DFT results

Calculations on stillwellite-type SrBPO5 with DFT-r2SCAN yield a formation energy of -2.95 eV per atom. With PET-OMAD-S (machine-learned potential), we obtain for Mg2Sc2Pd3Pt9 (Cm) (Cm-ordered, unlike-pair fraction 42%) a formation energy of -0.79 eV per atom. With LAK, we obtain for B20 CoSi (P213) a formation energy of -0.20 eV per atom. Experiment gives it a formation enthalpy of -24 kcal/mol (FeSi type). With DFT-r2SCAN, we obtain for Cd3ZnTe4 (P3m1) a formation energy of -0.55 eV per atom. With DFT-HSE06, we obtain for CdI2-type MgI2 (P-3m1) a formation energy of -1.21 eV per atom. When it is measured, the formation enthalpy is -364.1 kJ/mol (quoted from a thermochemical compilation). Calculations on V3Cr3Ge2 (R32) with DFT-r2SCAN yield a formation energy of -0.21 eV per atom. With DFT-r2SCAN, we obtain for ZrIr3B4 (P6_3/m) a formation energy of -0.57 eV per atom. With RPA@r2SCAN, we obtain for RbTl2TaSe4 (I-42m) (remark: doubtful: it includes the strain energy of another functional's geometry) a formation energy of -0.87 eV per atom. With r2SCAN+rVV10, we obtain for Ca2PbGeCl8 (P2/m) a formation energy of -1.96 eV per atom. Calculations on La2NbO5 (P4_2/m) with DFT-r2SCAN yield a formation energy of -3.42 eV per atom. With LAK, we obtain for W2MoSiC4 (P3m1) (P3m1-ordered, unlike-pair fraction 30%) (remark: doubtful: it includes the strain energy of another functional's geometry) a formation energy of 0.40 eV per atom. Calculations on CoGaAl2 (Cmcm) with PET-OMat-S (machine-learned potential) yield a formation energy of -0.30 eV per atom. Calculations on CaF2-type CoSi2 with BEEF-vdW yield a formation energy of -0.39 eV per atom. In the lab, it shows a formation enthalpy of -24.6 kcal/mol (298 K). With DFT-r2SCAN, we obtain for Sr2Au5Ge3 (Ibam) a formation energy of -0.52 eV per atom. Calculations on Sc2Pt4Zn3 (C2/m) with PET-OMat-S (machine-learned potential) yield a formation energy of -0.86 eV per atom. Calculations on ScBi3Se4Cl4 (Cm) with MACE-MPA-0+D3(BJ) (machine-learned potential) yield a formation energy of -1.10 eV per atom.